| formula | space group | system | method | remark | mean atomic volume [Å³ per atom] | measured |
|---|---|---|---|---|---|---|
| intermetallic Ni$_3$AuSn$_2$ | P-3m1, trigonal | - | r2SCAN | - | 14.8 | - |
| intermetallic Ca$_3$MgAg$_4$ | P4/mmm, tetragonal | - | r2SCAN | - | 23.4 | - |
| cadmium telluride | - | - | PBEsol | - | 34.2 | volume = 34.01 Å³/atom (diffraction) |
| intermetallic Ta$_2$WRu | Fm-3m, cubic | - | rSCAN | - | 16.2 | - |
| plutonium germanide (PuGe$_3$) | Pm-3m, cubic | - | LDA | not the ground state | 17.8 | - |
| intermetallic Y$_8$Ru$_3$Pd$_{21}$ | Fm-3m, cubic | - | r2SCAN | - | 17.1 | - |
| L12 Pt3Ag | Pm-3m | +0.5% uniaxial strain along [110] | EAM (force field) | - | 15.1 | unstrained Pt3Ag (Pm-3m): volume = 14.83 Å³/atom (diffraction) |
| TiMoRu | P4/nmm | - | HSE12s | - | 14.7 | - |
| MnSO$_3$·3H$_2$O | P2$_1$2$_1$2$_1$, orthorhombic | - | r2SCAN+U+rVV10 | - | 9.1 | volume = 9.38 Å³/atom (295 K, diffraction) |
| strontium calcium platinum antimonide (SrCaPt$_4$Sb$_4$) | P4mm, tetragonal | +4.5% (001) biaxial strain | MACE-MPA-0 (machine-learned potential) | - | 24.3 | - |
| C15 LaPt$_2$ | Fd-3m, cubic | - | r2SCAN | - | 19.9 | volume = 19.43 Å³/atom (diffraction) |
| AlGa$_3$Sb$_2$Bi$_2$ | Fmm2, orthorhombic | - | PBEsol | - | 30.2 | - |
| Ag2CdI4 | I-42m | -2.4% biaxial strain in the (100) plane | vdW-DF-cx | - | 34.5 | - |
| In3Ga4P4As3 | R3m | -4.5% biaxial strain in the (0001) plane | SevenNet-l3i5 (machine-learned potential) | - | 22.9 | - |
| lanthanum nickel iron oxide (La$_2$NiFeO$_6$) | C2/m, monoclinic | - | r2SCAN+U | - | 11.8 | - |
| LuCdF5 | C2/c | - | PBE0 | - | 16.4 | - |